Computed values

Within DFT-PBEsol, BaRuCoAs2 (space group #119) is found to have an elastic constant C33 of 106.1 GPa, an elastic constant C44 of 42.40 GPa, an intraband plasma frequency ω_p (isotropic average) of 3.258 eV, an intraband plasma energy for polarisation parallel to the basal plane of 3.516 eV, a Drude ħω_p (c-axis component) of 2.669 eV and a product of resistivity and electron mean free path, averaged over directions of 19.09 10⁻¹⁶ Ω m². Within optB86b-vdW, TbIG (terbium iron garnet) is found to have an elastic constant C33 of 253 GPa, an elastic constant C44 of 68.0 GPa and an elastic constant C66 of 68.0 GPa. Ca2HgNSb (space group #123) was studied in DFT-HSE06, where its elastic constant C33 equals 106.6 GPa, its elastic constant C44 equals 44.39 GPa, its Hill-averaged Poisson ratio equals 0.263, its longitudinal sound velocity v_l (polycrystalline) equals 4.243 km s⁻¹, its isotropic aggregate V_S equals 2.406 km s⁻¹ and its Θ_D (elastic) equals 285.2 K. Within optB86b-vdW, rhombohedral boron carbide is found to have an elastic constant C33 of 518 GPa, an elastic constant C44 of 142 GPa and an elastic constant C66 of 190 GPa. As measured, PtSb2 (Pa-3) has a C44 of 59 GPa (pyrite, single crystal, 298 K, ultrasonic pulse-echo). geversite (platinum diantimonide) was studied in DFT-PBEsol, where its elastic constant C33 equals 238 GPa, its elastic constant C44 equals 50.3 GPa and its elastic constant C66 equals 50.3 GPa. B3 beryllium telluride was studied in HSEsol, where its elastic constant C33 equals 106 GPa, its elastic constant C44 equals 54.4 GPa and its elastic constant C66 equals 54.4 GPa. bixbyite In2O3 (space group Ia-3) was studied in DFT-PBEsol, where its elastic constant C33 equals 239 GPa, its elastic constant C44 equals 60.2 GPa and its elastic constant C66 equals 60.2 GPa. PtAl5 (space group P-3m1) (on the lattice of NiAl5) was studied in DFT-PBEsol, where its elastic constant C33 equals 240.4 GPa, its elastic constant C44 equals 41.40 GPa, its Hill-averaged Poisson ratio equals 0.343, its longitudinal sound velocity v_l (polycrystalline) equals 5.750 km s⁻¹, its isotropic aggregate V_S equals 2.814 km s⁻¹ and its Θ_D (elastic) equals 383.2 K. Experimentally, KTaO3 (Pm-3m) has a C44 of 107.1 GPa. Within MS2, cubic KTO is found to have an elastic constant C33 of 463 GPa, an elastic constant C44 of 105 GPa and an elastic constant C66 of 105 GPa. Experimentally, TiNbCN (alloy, Fm-3m) has a Poisson's ratio of 0.22 (sound velocity). TiNbCN (space group #119) was studied in DFT-PBEsol, where its elastic constant C33 equals 674.0 GPa, its elastic constant C44 equals 171.5 GPa, its Hill-averaged Poisson ratio equals 0.225, its longitudinal sound velocity v_l (polycrystalline) equals 9.278 km s⁻¹, its isotropic aggregate V_S equals 5.525 km s⁻¹ and its Θ_D (elastic) equals 839.9 K. Sr2RuRhSi2 (space group P-4m2) was studied in DFT-PBEsol, where its elastic constant C33 equals 13.63 GPa, its elastic constant C44 equals 29.77 GPa and its Hill-averaged Poisson ratio equals 0.163. NaSnCl3 (sodium tin trichloride) (space group #161) was studied in DFT-PBEsol, where its elastic constant C33 equals 17.42 GPa, its elastic constant C44 equals 5.55 GPa, its largest normal-mode wavenumber at the simulation cell's Brillouin-zone center equals 239.0 1/cm, its Hill-averaged Poisson ratio equals 0.369, its longitudinal sound velocity v_l (polycrystalline) equals 2.626 km s⁻¹ and its isotropic aggregate V_S equals 1.196 km s⁻¹.